Compound; Symmetry; Case; Method; Remark; Volume [Å³/atom]; measured
BaSr2MgCl8; P2/m; -; r2SCAN+rVV10; -; 29.9; -
SrTiNiAs2; I-4m2; -; DFT-r2SCAN; -; 20.3; -
Ag2N2C2SO; Pm; -; MACE-MPA-0+D3(BJ) (machine-learned potential); doubtful: it relaxed to a cell whose proportions differ from the given one's by over 8%; 16.9; -
MoRh4Cu; I422; -; BEEF-vdW; -; 14.9; -
C4H6N6O3; C2/c; at 1 GPa; HSE06+D3; -; 9.1; C4H6N6O3 (C2/c) at ambient pressure: volume = 9.76 Å³/atom (100 K, diffraction)
Sc2SnS4; C2/m; -; DFT-HSE06; -; 23.6; -
MoCu3; P-1; spin-paired calculation; DFT-r2SCAN; -; 12.6; -
InAl2NAs2; Imm2; -0.75% isotropic strain within the (100) plane; DFT-PBEsol; -; 19.4; -
C13H12AgN3O3; P-1; -; r2SCAN+rVV10; -; 9.5; -
Ni2Pt3O8; C2/m; -; r2SCAN+U; -; 11.3; -
AgAl; Pmmn; -; DFT-PBEsol; -; 16.1; AgAl (R-3m): volume = 17.18 Å³/atom (diffraction)
AgPO3; C2/m; -; DFT-HSE06; -; 11.1; AgPO3 (P21/c): volume = 13.24 Å³/atom (293 K, diffraction)
YCr2Si2C; P4/mmm; -; DFT-r2SCAN; -; 13.9; -
ZrVSn; P4/nmm; -; HISS+SOC; -; 19.1; -
RaBrCl; Pnma; -; r2SCAN+rVV10; -; 33.1; -
Sc2Co9Ga; P4/mmm; -; DFT-HSE06; -; 13.5; -
ZrB; R-3m; -; r2SCAN+D4; -; 13.8; -
Yb3PbC; Pm-3m; -; DFT-PBEsol; doubtful: two programs disagree under PBEsol; 23.3; -
CdTeSe; P213; -; r2SCAN+rVV10; -; 27.5; -
LuNi2B2C; I4/mmm; -; SCAN; -; 10.3; -
BaCa2CdS4; Cmcm; -; r2SCAN+rVV10; -; 25.2; -
Cs2MoC2O4S5; Pna21; -; DFT-r2SCAN; -; 22.9; volume = 22.09 Å³/atom (diffraction)
CaBe2Ge2-type YIr2Si2; -; -; DFT-r2SCAN; -; 16.6; volume = 16.12 Å³/atom (293 K, diffraction)
Sc6Au5Zn; Cmmm; -; DFT-r2SCAN; -; 19.3; -
HgZn2S3; Cm; -; DFT-PBEsol; -; 21.1; -
MoIr; P-6m2; -; DFT-HSE06; -; 14.5; MoIr (Pmma): volume = 14.64 Å³/atom (diffraction)
rhombohedral Bi2Te3; R-3m; -; r2SCAN+D4; -; 35.3; volume = 33.95 Å³/atom (diffraction)
ordered Ga0.5Al0.5N; P4/nmm; 5 GPa; SG4; -; 8.7; -
Gd2MnIrB4; P21/m; -; r2SCAN+rVV10; -; 12.5; -
Y6Sc2O; Fm-3m; -; LAK; -; 28.6; -
FeWN2; P63/mmc; -; DFT-r2SCAN; -; 9.8; -
Cs2Li4BiSb; Pmm2; -; r2SCAN+rVV10; -; 32.1; -